First-principles data

We ran rev-vdW-DF2 on CuV2S6 [No. 12] and found that its volume is 17.8 Å³ per atom.
We ran SCAN+rVV10 on Ti2Cr2CN [No. 74] and found that its volume is 10.4 Å³ per atom.
We ran r2SCAN+rVV10 on dimorphite (tetraarsenic trisulfide) and found that its volume is 26.5 Å³ per atom. When it is measured, the volume is 26.28 Å³/atom (diffraction).
When CTe2 [P42/mnm] is calculated with r2SCAN+D3(BJ)-ATM, the volume is 36.9 Å³ per atom.
We ran MACE-MPA-0 (machine-learned potential) on ordered Hg0.4Cd0.6Se0.8Te0.2 [No. 44] (+1% biaxial strain in the (100) plane) and found that its volume is 32.2 Å³ per atom.
We ran r2SCAN meta-GGA on Cr4Al3 [I4/mmm] and found that its volume is 13.5 Å³ per atom.
When Ti3W2MoB4 [No. 38] is calculated with r2SCAN meta-GGA, the volume is 11.3 Å³ per atom.
We ran r2SCAN meta-GGA on Ba5NbN5 [No. 57] and found that its volume is 22.2 Å³ per atom.
We ran rVV10 on Hg6Se5S [No. 5] and found that its volume is 27.2 Å³ per atom.
When Cu2GaBTe4 [I-4] (-1% uniaxial strain along [100]) is calculated with rev-vdW-DF2, the volume is 25.3 Å³ per atom.
When ordered Mg0.5Cd0.25Zn0.25Se0.5S0.5 [No. 38] is calculated with GGA-PBEsol, the volume is 23.9 Å³ per atom.
We ran r2SCAN+U on Mg2Ta2VO8 [No. 15] and found that its volume is 11.2 Å³ per atom.
When Pd3Pt2Zn3 [Immm] is calculated with r2SCAN meta-GGA, the volume is 14.4 Å³ per atom.
When Sc2Fe3Al [P63/mmc] is calculated with r2SCAN meta-GGA, the volume is 15.3 Å³ per atom.
When ordered Mg0.25Zn0.75Ag [No. 229] is calculated with r2SCAN meta-GGA, the volume is 16.0 Å³ per atom.
We ran r2SCAN+U on rhombohedral cobalt hexafluorozirconate and found that its volume is 15.1 Å³ per atom. In the lab, CoZrF6 (R-3) shows a volume of 15.07 Å³/atom (diffraction).
We ran r2SCAN meta-GGA on YMg4Rh2 [No. 136] and found that its volume is 19.6 Å³ per atom.
We ran r2SCAN meta-GGA on La2AuGa12 [No. 125] and found that its volume is 20.2 Å³ per atom.
We ran r2SCAN meta-GGA on Sr2CoZnO2Se2 [No. 156] and found that its volume is 20.5 Å³ per atom.
When Mn2CrAl [Fm-3m] is calculated with r2SCAN meta-GGA, the volume is 14.5 Å³ per atom.
We ran GGA-PBEsol on Y2ScCS2 [No. 194] and found that its volume is 18.0 Å³ per atom.
When ordered AgAl0.5In0.5Se2 [No. 4] (2 + 2 superlattice) is calculated with r2SCAN meta-GGA, the volume is 26.5 Å³ per atom.
When PbS3 [No. 11] is calculated with optB86b-vdW, the volume is 25.3 Å³ per atom.
When C34H44 [No. 2] is calculated with r2SCAN+rVV10, the volume is 8.1 Å³ per atom. In the lab, it shows a volume of 8.63 Å³/atom (223 K, diffraction).
When Mn6Fe6Pt2CoNi [No. 107] is calculated with GGA-PBEsol (remark: doubtful), the volume is 11.1 Å³ per atom.
We ran PET-MAD-S 1.6 (machine-learned potential) on CoNi2Se4 [No. 12] and found that its volume is 16.3 Å³ per atom.
We ran MACE-MPA-0 (machine-learned potential) on Li2GeSe3 [No. 8] and found that its volume is 24.7 Å³ per atom.
When Mn3Fe3Ga2 [No. 47] is calculated with r2SCAN meta-GGA, the volume is 13.1 Å³ per atom.
When barium hexafluoronickelate(IV) (BaNiF6) [No. 166] (+4.5% biaxial strain in the (0001) plane) is calculated with DFT-LDA, the volume is 13.4 Å³ per atom.
When C4H7I2NS2 [Cc] is calculated with HSE06 hybrid DFT, the volume is 18.4 Å³ per atom. In the lab, C4H7I2NS2 (Cc) shows a volume of 15.58 Å³/atom (293 K, diffraction).
When As4SnS8 [No. 216] (at 4.5 GPa) is calculated with GGA-PBEsol, the volume is 21.1 Å³ per atom.
We ran r2SCAN meta-GGA on NaTl2Al3F12 [R-3m] and found that its volume is 13.8 Å³ per atom.